First-principles data

LaNiN in P4₂/mmc, #131 by DFT-r2SCAN => CIELAB lightness L* 73, a* coordinate in CIELAB color space 2, CIELAB yellow-blue coordinate b* 4, colour coordinate C* (CIELAB) 4
Li₇Ge₂ in Cmmm, #65 by DFT-r2SCAN => Ge 4s PDOS at E_F (states/eV/Ge atom) 0.010, Ge 4p PDOS at E_F (states/eV/Ge atom) 0.23
a-Si–Ca–B–Y–O–N (22.3 at.% Si, 9.7 at.% Ca, 6.7 at.% B, 3.4 at.% Y, 35.4 at.% O and 22.6 at.% N) by r2SCAN+rVV10 (remark: a learned potential made the glass) => specific heat capacity in the harmonic approximation at 500 K 0.882 kJ/(kg K), specific heat capacity in the harmonic approximation at 600 K 0.935 kJ/(kg K)
Hg2CuTi-type Mn₂CuSi by DFT-HSE06 (remark: doubtful) => average DOS within approximately ±0.2 eV of the Fermi level 0.204 states/eV per atom, spin polarisation in the vicinity of the Fermi level 14.84 %, largest local spin magnetic moment μ_spin 3.837 Bohr magnetons
Rh₆GaAl₅ in Cmmm, #65 by DFT-r2SCAN => unscreened Drude ħω_p 4.91 eV, minimum unscreened ħω_p over polarizations 4.79 eV, lowest plasmon excitation energy 19.80 eV, solar absorptance α_s (opaque) 48 %, daylight transmission at 10 nm thickness 33 %, spectral width of the indefinite-permittivity range 0.00 eV
Mg₂La₃Al₇ in R3̄m, #166 by optB88-vdW => average DOS within approximately ±0.4 eV of the Fermi level 0.462 states/eV per atom
Rb₂Cu₂Cl₅ in Ima2, #46 by r2SCAN+rVV10 => total magnetic moment per atom 0.1 Bohr magnetons per atom
Ni₂GaP, (010) film, thickness ≈ 8 Å, indices referred to the ordered cell by PBEsol+DMFT => max. long-lived d moment (PM state) 0.056 Bohr magnetons, max. instantaneous d moment 1.001 Bohr magnetons, quasiparticle mass renormalisation 1.155
polar orthorhombic zirconium dioxide, zirconium vacancy by r2SCAN with HSE06 band edges (remark: further charges may be stable) => zero-phonon line energy E_ZPL for capture of an electron by the defect with charge -1 3.73 eV, relaxation energy for electron capture in charge state -1 1.47 eV, ⟨ħω⟩ (e⁻ capture, initial q = -1) 78 meV, lower bound on the Huang–Rhys factor S for electron capture in charge state -1 18.8, classical CC-diagram barrier to nonradiative electron trapping by a defect of charge -1 0.87 eV, PL band maximum ħω_max for radiative capture of a CBM electron in charge state -1 2.26 eV
AgAu₆Bi in P4/mmm, #123 by DFT-r2SCAN => (ρλ)_max (worst transport axis) 14.5 ×10⁻¹⁶ Ω m²
Pb5SnTe6 in C2/m by PET-MAD-S 1.6 (machine-learned potential) => Voigt–Reuss–Hill shear modulus 20.36 GPa, E_Hill 51.91 GPa, isotropic Poisson ratio (VRH) 0.275, speed of sound (longitudinal, polycrystalline) 2.928 km/s, polycrystalline shear wave velocity 1.631 km/s, θ_D from elastic constants 165.7 K
V₂AuAl in I4/mmm, #139 by DFT-r2SCAN => slope of ln(magnetic moment) vs. ln(volume) 2.08, bulk modulus B 141 GPa
YIrO₅ in C2/c, #15 by DFT-r2SCAN => Y 4d PDOS at E_F (states/eV/Y atom) 0.18, Ir 5d PDOS at E_F (states/eV/Ir atom) 1.08, O 2p PDOS at E_F (states/eV/O atom) 0.34
LuRu₄B₄ in I4₁/acd, #142 by DFT-r2SCAN => average Bader charge of Lu 1.78 e, average Bader charge of Ru -0.21 e, average Bader charge of B -0.24 e
PdCu₃Au₄ in P4/mmm, #123 by DFT-r2SCAN => main component V_zz of the EFG tensor at Pd 0.68 ×10²¹ V/m², EFG asymmetry parameter η at the Pd site 0.00, Pd NQCC (absolute value) 10.8 MHz, highest-frequency Pd NQR line 3.25 MHz
CsKCdCl4 in P21/m by r2SCAN+rVV10 shifted to the HSE06 gap => index of refraction along b at a wavelength of 589 nm 1.64, real part of the refractive index for E ∥ a at 589 nm 1.66, RI (λ = 589 nm, ⊥ ab plane) 1.66
Ba₃As₂P₄N₈O₆ in P1̄, #2, +1.2% [001] uniaxial strain by DFT-r2SCAN => frequency of the lowest Γ-point optical mode (negative values denote imaginary frequencies) 59.67 cm^-1, mean clamped-ion dielectric constant 3.703, isotropically averaged refractive index n(λ → ∞) 1.924
Na₂LiAsSe₄ in I4̄, #82 by r2SCAN+rVV10 => E_above_hull 27 meV per atom, cohesive energy (E_coh) 3.04 eV atom⁻¹, theoretical density 3.67 g/cm3
MgCuGa in Imma by DFT-r2SCAN => imaginary dielectric function ε_2 (interband only) at 3 eV 12, imaginary dielectric function ε_2 (interband only) at 5 eV 4.6
Tl₄ThTe₄ in C2/m, #12 by r2SCAN shifted to the HSE06 gap + SOC => n(589 nm) at 13° from the a axis 4.52, 589 nm refractive index for polarization 17° off the c-axis 4.62, index of refraction along b at a wavelength of 589 nm 4.59
NaAgYInI₆ in R3, #146, -1% isotropic strain within the (0001) plane by DFT-HSE06 => theoretical band gap E_g 3.3 eV
ZrIrLiAl in F4̄3m, #216 by DFT-r2SCAN => average DOS within approximately ±0.2 eV of the Fermi level 0.931 states/eV per atom, mean Fermi speed 2.559 10⁵ m/s, Voigt–Reuss–Hill shear modulus 66.48 GPa, E_Hill 173.1 GPa, second-order elastic constant C11 211.8 GPa, second-order elastic constant C12 112.2 GPa
CsEuCr2O8 in P-3m1 by DFT-r2SCAN => fully spin-polarised energy range at the top of the valence band 0.37 eV, spin splitting between the conduction band edges 2.08 eV
TiRu₆Al₅ in C2/m, #12, indium-on-aluminum substitution (site 1 of 3), 1/15 substitution by vdW-DF2 (remark: doubtful: it includes the strain energy of another functional's geometry) => substitutional energy 2.5 eV
hauerite (MnS2) in Pa-3 by HSEsol => isotropic shear modulus 39.3 GPa, Young's modulus of a randomly oriented polycrystal 99.7 GPa, Poisson coefficient ν in the isotropic approximation 0.269, second-order elastic constant C11 130 GPa, second-order elastic constant C12 42.4 GPa, second-order elastic constant C13 42.4 GPa
Al₄GeO₈ in C2/m, #12, +2% [100] uniaxial strain by rigid-ion Morse (force field) => energy relative to the unstrained structure 1.684 meV per atom, axial stress under uniaxial loading (tensile positive) 2.789 GPa
Nb in Im-3m, (211) surface, ending in half a plane of Nb over Nb by DFT-r2SCAN => work function Φ 4.1 eV [experiment: work function = 4.45 eV ((211) face)]
Sr2Ta2O7 in C2/m, at 300 K by DFT-r2SCAN => frequency at 50% cumulative lattice thermal conductivity for 100 nm grains 53 cm^-1, frequency at 90% cumulative lattice thermal conductivity for 100 nm grains 273 cm^-1
LiPuVF₆ in P3̄1c, #163 by r2SCAN+U => m*_h,∥c 39 m_0
Ti₂NiZn₂ in P4/nmm, #129 by DFT-r2SCAN => G-modulus 59.7 GPa, modulus of elasticity in tension 155 GPa, lateral contraction ratio ν 0.30, theoretical density 6.67 g/cm3, bulk modulus B 128 GPa, universal elastic anisotropy (A_U) 1.4
CuMg₂InS₄ in I4̄2m, #121 by DFT-r2SCAN => elastic tensor component C11 82.8 GPa, elastic tensor component C12 58.0 GPa, elastic tensor component C13 56.6 GPa, elastic tensor component C33 83.9 GPa, elastic tensor component C44 33.5 GPa, elastic tensor component C66 35.0 GPa
Sr₂(CN₂)F₂ in P3̄m1, #164, 300 K by DFT-r2SCAN => constant-volume volumetric heat capacity ρc_v 1.94 MJ/(m³ K)